Within r2SCAN shifted to the HSE06 gap, Ba4ZrRu3O12 (space group R-3m) is found to have a static index of refraction (electronic only) of 2.87, a high-frequency dielectric constant of 8.26, a refractive index at 589 nm of 2.07, a long-wavelength Δn of 1.174, a birefringence at 589 nm of 0.293 and an absorption threshold for vertical transitions at α = 1 μm⁻¹ of 1.40 eV.
tetragonal BaSe₂S (space group P4̄2₁m, #113) (-2% [100] uniaxial strain) was studied in HSE06, where its minimum optical phonon frequency ω_min at the Γ point (imaginary modes negative) equals 61.93 1/cm.
Within HSE06, Co2AgAl (space group P4/mmm) (on the lattice of Co2CuAl) (remark: doubtful: it relaxed to a cell whose proportions differ from the given one's by over 8%) is found to have a net magnetic moment μ of 0.84 μB/atom.
glassy Al₂O₃-GeO₂-MgO-SiO₂ (molar ratio 29.9:31.2:24.7:14.3) was studied in r2SCAN+rVV10 (remark: a learned potential made the glass), where its density equals 3.444 g/cm³, its Young's modulus of elasticity equals 110.548 GPa, its average coordination number of the cations equals 4.491, its avg. bond length equals 1.826 Å and its E_form equals -2.738 eV per atom.
orthorhombic K₂TiTeS₂ (space group Cmcm, #63) was studied in r2SCAN+rVV10, where its Te 5p orbital occupancy per atom equals 4.8, its DOS-weighted average of E − E_VBM over occupied Te 5p states equals -1.33 eV, its S 3p orbital occupancy per atom equals 4.9 and its DOS-weighted average of E − E_VBM over occupied S 3p states equals -2.63 eV.
Ca incorporated on the Hf sublattice (CaHf) in polar orthorhombic HfO₂ (space group Pca2₁, #29) (1 of 8 replaced) was studied in r²SCAN, where its total magnetization of the cell equals 2 Bohr magnetons and its largest single-site spin moment (m_max) equals 0.488 Bohr magnetons.
Within r2SCAN with HSE06 band edges, Sc incorporated on the Mg sublattice (ScMg) in beta-Mg₂P₂O₇ is found to have a number of unpaired spins in charge state +1 of 0.00 and a number of unpaired spins in charge state 0 of 1.
Within r2SCAN+rVV10, glassy S₄₈Te₄₇Sb₅ (remark: a learned potential made the glass) is found to have a specific heat capacity in the harmonic approximation at 100 K of 0.213 kJ/(kg K), a specific heat capacity in the harmonic approximation at 150 K of 0.250 kJ/(kg K), a specific heat capacity in the harmonic approximation at 200 K of 0.269 kJ/(kg K), a specific heat capacity in the harmonic approximation at 250 K of 0.280 kJ/(kg K), a specific heat capacity in the harmonic approximation at 300 K of 0.287 kJ/(kg K) and a specific heat capacity in the harmonic approximation at 400 K of 0.295 kJ/(kg K).
Measurements on ZnS (P63mc) find a band gap of 3.89 eV (2H). wurtzite ZnS (space group P63mc) was studied in HSEsol, where its computed direct gap Eg^dir equals 3.37 eV.
Within HSE06, trigonal PbCe₂Cl₂ (space group P3̄m1, #164) is found to have a computed direct gap Eg^dir of 0.72 eV.
Ni11Sb (space group P-3m1) was studied in PBEsol, where its net magnetic moment μ equals 0.38 μB/atom.
Within r2SCAN + spin-orbit coupling, negative charge carriers (e⁻) in tetragonal Al₂SeS₂ (space group I4₁md, #109) is found to have a Seebeck coefficient (1e+18 cm⁻³ doping, 300 K) of -373 uV/K, a Seebeck coefficient (1e+19 cm⁻³ doping, 300 K) of -186 uV/K and a Seebeck coefficient (1e+20 cm⁻³ doping, 300 K) of -56 uV/K.
orthorhombic HfBi₂Sb (space group Cmc2₁, #36) was studied in r²SCAN, where its transverse sound velocity vt of the polycrystalline aggregate equals 1.778 km s⁻¹ and its elastic-constant Debye temperature TD equals 197.1 K.
hexagonal Ta₃CrB₈ (space group P6/mmm, #191) was studied in r²SCAN, where its L* (CIELAB colour) equals 83, its CIELAB a* equals 0.00, its b* value equals 7 and its CIELAB chroma C* equals 7.
WMo4Al (space group C2/m) was studied in r²SCAN, where its interband contribution to ε2 at 0.5 eV equals 73, its interband contribution to ε2 at 0.75 eV equals 53, its interband contribution to ε2 at 1 eV equals 49, its interband contribution to ε2 at 1.25 eV equals 48, its interband contribution to ε2 at 1.5 eV equals 40 and its interband contribution to ε2 at 2 eV equals 33.
cubic Zn₄InSn (space group F4̄3m, #216) was studied in r²SCAN, where its Bader partial charge averaged over Zn sites equals -0.04 e, its Bader partial charge averaged over In sites equals 0.16 e and its Bader partial charge averaged over Sn sites equals 0.00 e.
Li incorporated on the Sr sublattice (LiSr) in monoclinic SrSeO₃ (space group P2₁/c, #14) was studied in r2SCAN+rVV10 with HSE06 band edges (remark: further charges may be stable), where its number of unpaired spins in charge state 0 equals 1 and its number of unpaired spins in charge state -1 equals 0.00.
Within r²SCAN, hexagonal YPt₂Ga (space group P6₃/mmc, #194) is found to have a density of states at the Fermi energy including spin-orbit interaction of 0.51 per eV per atom.
cubic Pd₇Ge (space group Fm3̄m, #225) was studied in r²SCAN, where its cell volume per atom equals 14.9 Å^3/atom.
Within r2SCAN+U+rVV10, saltonseaite (K₃NaMnCl₆) is found to have an effective mass of holes in the a–b plane of 5.2 m₀ and a c-axis hole effective mass of 6.0 m₀.
tetragonal TaW₂Mn₄B₄ (space group I4/mmm, #139) was studied in PBEsol, where its cell volume per atom equals 10.2 Å^3/atom.
tetragonal Sr₂Zn₄Ga₃Ge (space group P4̄m2, #115) was studied in r²SCAN, where its ħω_p equals 5.44 eV, its rms band velocity at the Fermi level equals 8.27 ×10⁵ m/s, its ρ0λ product equals 14.3 ×10⁻¹⁶ Ω m², its minimum plasma frequency equals 4.06 eV, its largest principal plasma frequency equals 6.01 eV and its ρ0λ along the best axis equals 11.7 ×10⁻¹⁶ Ω m².
When C6H13CdNO9 (P21) is measured, the volume is 9.04 Å³/atom (298 K, diffraction). Within r2SCAN+rVV10, monoclinic C₆H₁₃CdNO₉ (space group P2₁, #4) is found to have a cell volume per atom of 8.7 Å^3/atom.
hexagonal Ca₂PdSi₃ (space group P6/mmm, #191) was studied in r²SCAN, where its reflectance at 450 nm equals 42 %, its reflectance at 550 nm equals 41 %, its reflectance at 633 nm equals 36 % and its reflectance at 650 nm equals 35 %.